Computed values

According to r2SCAN+U, Mn2GeO4 in Pbam has a largest atom-resolved magnetic moment of 4.19 μ_B, a μ_0M_s of 0.00 T and an energy advantage of parallel spin alignment over the best alternative arrangement of -75 meV per magnetic atom.
According to DFT (PBEsol), Fe5Co3Ni2 in C2/m has a calculated E_g of 0.00 eV.
According to r2SCAN meta-GGA, Ru₂MgO₆ in No. 136 has a modulus of rigidity (G) of 86 GPa and an elastic modulus (E) of 227 GPa.
According to r2SCAN meta-GGA, WSi₂ (tungsten silicide) in No. 70 (spin-restricted) has an atomic volume of 13.4 Å³ per atom. When WSi2 (I4/mmm) is measured, the volume is 13.48 Å³/atom (diffraction).
According to r2SCAN meta-GGA, ZnZr₄Sc in No. 123 has a magnetization M of 0.00 μB/atom.
According to r2SCAN+rVV10, rock-salt SrSe in Fm-3m has an atomic volume of 30.4 Å³ per atom. When it is measured, the volume is 30.23 Å³/atom (diffraction).
According to r2SCAN meta-GGA, Np₃MgK₂O₁₂ in No. 12 has a net μ_spin (SOC) of 0.95 μB per formula unit.
At the r2SCAN meta-GGA level, TiY₄Si₂O₉F₆ in No. 63 shows a frequency ω of the strongest infrared-active mode of 516 1/cm, an integrated intensity of the strongest infrared absorption band of 1686 km/mol, a total IR intensity of 17448 km/mol and a highest infrared-active longitudinal optical mode frequency of 1001 1/cm.
At the DD-RSH-CAM level, the H interstitial in InY₃O₆ in No. 148 shows a trap level E_t − E_v (+/−) of 4.79 eV and a trap depth E_c − E_t (+/−) of 1.79 eV.
At the r2SCAN + SOC level, p-type conduction in orthorhombic perovskite calcium zirconium sulfide shows a S (300 K, doping 1e+18 cm⁻³) of 424 μV/K, a S (300 K, doping 1e+19 cm⁻³) of 236 μV/K, a S (300 K, doping 1e+20 cm⁻³) of 103 μV/K and a S (300 K, doping 1e+21 cm⁻³) of 60 μV/K.
According to r2SCAN+rVV10, the (001) surface of Ho2Mg in I4/mmm has a surface energy of 1.06 J m-2.
According to r2SCAN+U shifted to the HSE06 gap, Mo₂LaO₆ in No. 4 has a static index of refraction (electronic only) of 2.30, an electronic dielectric constant of 5.30, a RI at 589 nm of 2.46, a birefringence Δn at long wavelengths of 0.304, a birefringence Δn at 589 nm of 0.548 and an optical absorption edge at 1 μm⁻¹ (direct transitions only) of 1.83 eV.